SrS2C2N2 in #15, antisite N on the S sublattice (N_S) by r2SCAN with HSE06 band edges => (+/0) donor level above the valence band 0.66 eV, (+/0) donor level below the conduction band 4.35 eV, (0/-) acceptor level above the valence band 1.70 eV, (0/-) acceptor level below the conduction band 3.31 eV
In3Ni2 in #164, +1.5% [11-20] uniaxial strain by PBEsol => atomic volume 17.4 Å³ per atom [experimental value: unstrained In3Ni2 (P-3m1): volume 17.65 Å³/atom (diffraction)]
P63/mcm Hf5Ge3(0001) on Fm-3m Cu(111) by r2SCAN+rVV10 => ideal work of separation 2.97 J m-2, closest atomic contact across the interface 2.38 angstrom, work function difference (Hf5Ge3 minus Cu) -1.84 eV
Ag2LaGeSi in #107 by r²SCAN => elastic constant C11 158 GPa, elastic constant C12 50.9 GPa, elastic constant C13 66.6 GPa, elastic constant C33 147 GPa, elastic constant C44 66.7 GPa, elastic constant C66 46.1 GPa
IrLa5Se4 in #139 by r2SCAN+rVV10 => formation energy per atom -1.96 eV/atom
Sn2GaInSr3 in #44 by r²SCAN (remark: metallic, and in good metals electrons carry most of the heat) => B/G ratio 1.46, vl 3.82 km s⁻¹, transverse acoustic velocity 2.28 km s⁻¹, vm 2.53 km s⁻¹, Debye temperature 236 K, minimum lattice thermal conductivity κ_min 0.46 W/(m·K)
Bi2K2Rb3Cs in #156 by r2SCAN+rVV10 => per-atom electron population of the occupied Cs(5p) states 6.0, mean energy of the filled cesium 5p states measured from the valence band edge -9.77 eV, per-atom electron population of the occupied Rb(4p) states 6.0, mean energy of the filled rubidium 4p states measured from the valence band edge -12.38 eV, per-atom electron population of the occupied K(3p) states 6.0, mean energy of the filled potassium 3p states measured from the valence band edge -14.88 eV
Nb6AsPS12 in #6 by r²SCAN => atomic volume 18.6 Å³ per atom